Calculated properties

Within r²SCAN+rVV10, a neutral missing Sc atom in tetragonal BiSb3Sc4 [I4/mmm] (4c site (0, 0.5, 0), under Sc-rich conditions) is found to have a unrelaxed formation energy of 3.90 eV and a change of net moment of 0.0 μB.
ZnGe2F6 [C2/c] was studied in r2SCAN meta-GGA, where its mean Bader charge (Zn) equals 1.53 e, its mean Bader charge (Ge) equals 1.54 e and its mean Bader charge (F) equals -0.77 e.
Mn2Ta Laves phase was studied in r²SCAN+D4, where its volume equals 14.1 Å³ per atom. Experiment gives Mn2Ta (P63/mmc) a volume of 13.26 Å³/atom (diffraction).
orthorhombic CuInS3Sr [Cmcm] (-1% strain applied along the [001] axis) was studied in AK13, where its calculated smallest direct gap equals 1.125 eV.